crystal & symmetry & system & method & remark & result & expt. \\
\hline
RbPbF$_3$ & Pnma & ion: F, by: vacancy, directions: 3 & HSE06 (on a learned potential's structures, which DFT didn't relax again where its forces were small, with any size correction from that potential's own relaxations, and in HSE06's lattice) & here with no correction for the supercell's size & migration barrier for F by vacancies in all three directions, by HSE06 0.18 eV & - \\
TiAlN$_2$(001) [rock salt (100)] on an orthorhombic BaTiO$_3$(100) substrate & - & - & r²SCAN+rVV10 with HSE06 band edges & this method failed a lab check: a barrier's change between two metals on one substrate & electron barrier 0.80 eV; hole barrier 2.72 eV & - \\
PtCoO$_2$(01$\bar{1}$2)/ZnSb(010) stack & - & - & r²SCAN+rVV10 & this method failed a lab check: work of separation & work of separation 1.44 J/m² & - \\
Nd3CuSiS7 & P63 & - & DD-r²SCANH & 4f levels left out & calculated band gap 2.77 eV & - \\
fergusonite HoNbO$_4$ & - & - & r²SCAN & - & distance to the next valence band 0.09 eV & - \\
NiCu$_4$Al$_5$ & C2/m & - & r²SCAN & - & elastic constant (C46) 14.8 GPa & - \\
GaPaV$_2$O$_8$ & Cmmm & - & HSE06 & - & calculated least direct gap 3.02 eV; calculated band gap with spin-orbit coupling 2.99 eV & - \\
CaMg$_3$Ti$_4$N$_8$ & P1 & - & HSE06+BSE & - & binding energy of the lowest direct exciton 0.439 eV; energy of the lowest bright exciton 3.337 eV; refractive index at 589 nm with excitons 2.701 & - \\
Ac$_2$MgMnO$_6$ & Fm$\bar{3}$m & - & r²SCAN+U & - & sizes of spin moments (with spin-orbit coupling, Mn) 2.56 μB & - \\
Y$_5$Ru$_2$O$_{12}$ & C2/m & for T = 600 K & r²SCAN & - & median free path (heat carriers) 31 nm; median speed (heat carriers) 3.5 km/s; median lifetime (heat carriers) 6.9 ps & - \\
RbCrF3 & C2/m & - & PBEsol & - & net magnetic moment 0.80 μB per atom & - \\
Sc$_3$CrMn$_8$ & P1 & - & r²SCAN & - & formation energy -0.05 eV per atom & - \\
TbNiAl$_2$ & Cmcm & - & PBEsol+U+SOC & - & net magnetic moment 1.55 μB per atom & saturation moment per atom = 1.755 μB (polycrystal, 2 K, isothermal magnetization) \\
Ba$_2$CaSnS$_4$(111) surface & P2/m & Ba$_2$CaSnS$_4$ termination above Ba$_2$CaSnS$_4$, from the bulk band edges & HSE06 & - & surface ionization energy 3.95 eV & - \\
La$_4$MgSi$_3$O$_{13}$ & P6$_3$ & for T = 600 K & r²SCAN & - & cubic forces at classical thermal displacements percent of harmonic 20; four phonon percent of heat carrying phonons scattering 17; tunnelling percent of conductivity 59 & - \\
Cu$_2$TiTe$_3$ & P2$_1$/m & - & HSE06+D3(BJ) & - & calculated smallest direct gap 0.275 eV & - \\
Er2PbS4 & Pnma, no. 62 & - & r²SCAN & - & nearest neighbours (Er–S) 2.66 Å; nearest neighbours (Pb–S) 2.99 Å & - \\
Cu$_2$AgInTiSe$_4$ & P$\bar{4}$2m & - & SCAN & - & hole mass (harmonic mean over directions) 1.133 m_e & - \\
Ba$_4$GeBi & C2/c & - & r²SCAN & - & calculated band gap with spin-orbit coupling 0.00 eV & - \\
BaLaAg$_2$ & P2$_1$/m & - & r²SCAN & - & width of hyperbolic range 0.00 eV; mean interband ε2 from 800 to 2500 nm 33 & - \\
NiInZrTe$_3$ & P2$_1$/m & - & r²SCAN+rVV10 & - & colour CIELAB (L*) 71; colour CIELAB (a*) -1; colour CIELAB (b*) -1; colour CIELAB (C*) 1 & - \\
Cd(HF)(AsF6)2 & P21/c & - & r²SCAN & - & electron mass (at 17° from the normal to the ab plane) 0.69 m_e; electron mass (at 17° from a) 0.74 m_e; electron mass (along b) 0.78 m_e & - \\
robinsonite (Pb$_4$Sb$_6$S$_{13}$) & - & - & r²SCAN+rVV10 shifted to the HSE06 gap & - & calculated onset above band gap 0.17 eV; onset of direct absorption at 10 per μm 2.20 eV; direct absorption at 589 nm 7.9 per μm; efficiency of an ideal solar cell 0.5 μm thick by direct absorption 27.8 % & - \\
Y$_2$CuN & Cmcm & - & r²SCAN & - & elastic constant (C44) 38.2 GPa; elastic constant (C55) 68.5 GPa; elastic constant (C66) 28.9 GPa & - \\